Simulation summary

We ran vdW-DF-cx on CePt [Cmcm, no. 63] and found that its volume is 22.7 Å³ per atom. Measurements on it find a volume of 23.78 Å³/atom (diffraction).

When rock-salt ZrN [Fm-3m] is calculated with r2SCAN+rVV10, the energy of formation is -2.02 eV per atom. As measured, it has a formation enthalpy of -87 kcal/mol (298 K).

We ran r2SCAN with spin–orbit coupling on electrons in La3AlO6 [Cmc21] and found that its highest power factor over relaxation time (300 K) is 6.7 ×10¹⁰ W/(m K² s), its highest power factor over relaxation time (600 K) is 11 ×10¹⁰ W/(m K² s) and its highest power factor over relaxation time (900 K) is 12 ×10¹⁰ W/(m K² s).

When Zr2O(AsO4)2 [Cmce, no. 64] is calculated with r2SCAN, the highest phonon frequency is 1050 cm-1, the highest longitudinal phonon frequency at gamma is 1050 cm-1, the mean phonon frequency is 401 cm-1, the Debye temperature of the mean phonon frequency is 769 K, the widest phonon gap is 121 cm-1 and the zero point energy is 74.5 meV/atom.